1. tetragonal Ti3Fe2 in P4/mmm: r²SCAN real dielectric function ε1(633 nm) 15, imaginary dielectric function ε2(633 nm) 32
2. Al3Sc(111)/Al-terminated Ta2AlC(0001) (211 MAX type): r²SCAN+rVV10 work of interfacial separation per unit area 2.64 J m⁻², Wad (capped at 2γ_metal) 2.64 J m⁻², equilibrium contact angle 40 °, vertical distance across the interface 2.42 Å
3. monoclinic GeSe in C2/m: rVV10 average volume per atom 25 Å^3/atom; vs experimental value: GeSe (Pnma): volume 22.91 Å³/atom (diffraction)
4. Ti3Te2Se in R32: revTPSS (remark: doubtful: it includes the strain energy of another functional's geometry) enthalpy of formation -0.9 eV atom⁻¹